First-principles data

With r2SCAN+rVV10, we obtain for Ag2 Er1 S4 Tm1 (space group P2/m, No. 10) (remark: 4f levels left out) an energy above hull of 23 meV/atom and a density of 6.86 g/cm³. With r2SCAN, we obtain for As1 Rh1 S1 (space group Pca2₁, No. 29) a shear modulus of 102 GPa, a Young's modulus of 250 GPa, a Poisson ratio of 0.23, a density of 7.11 g/cm³, a hydrostatic bulk modulus of 155 GPa and a universal anisotropy index of 0.31. In the lab, As1 Rh1 S1 (pyrite type, Pa-3) shows a density of 7.22 g/cm³ (298 K, X-ray density). Calculations on Sr6CaHf(BO3)6 (space group R-3) with r2SCAN yield an electron Frohlich coupling of 3.94, an electron polaron binding of 222 meV, an electron polaron mass of 2.3 m_e and a mean longitudinal polar phonon of 53 meV. Calculations on Mg1 Pt4 Sc5 (space group P4/mmm, No. 123) with r2SCAN yield a states at the Fermi level of 0.56 per eV per atom. Calculations on In4 Pd5 Ti1 (space group P4/mmm, No. 123) with r2SCAN yield an elastic constant (C11) of 169 GPa, an elastic constant (C12) of 131 GPa, an elastic constant (C13) of 118 GPa, an elastic constant (C33) of 170 GPa, an elastic constant (C44) of 55.2 GPa and an elastic constant (C66) of 66.9 GPa. With r2SCAN, we obtain for Li4Hf3S8 (space group R-3m) an electron effective mass of 0.72 electron masses. With r2SCAN, we obtain for Cs5Sr (space group Cmmm) a magnetisation of 0.004 T and a spin polarisation at Fermi level of 10 %. Calculations on Co2 Ge1 Ni2 Sn1 (space group Pmc2₁, No. 26) with PET-OMat-S (machine-learned potential) yield a volume of 12.8 Å³ per atom. Calculations on a barium vacancy in Ba1 Ga1 H1 Sn1 (space group P3m1, No. 156) (in equilibrium with the host's decomposition products) with r2SCAN with HSE06 band edges yield a formation energy with Fermi level in mid gap of 2.26 eV. Calculations on TaNbAsN (space group Pc) with r2SCAN yield a lowest optical phonon at the zone centre (negative if imaginary) of 121.2 cm⁻¹. Calculations on C1 Ge2 Si2 Sn3 (space group Amm2, No. 38) with PBEsol+SOC (remark: doubtful: it includes the strain energy of another functional's geometry) yield a formation energy of 0.50 eV per atom. With r2SCAN+rVV10, we obtain for trigonal tellurium (space group P3₁21, No. 152) a volume of 34.2 Å³ per atom. When it is measured, the volume is 33.99 Å³/atom (diffraction).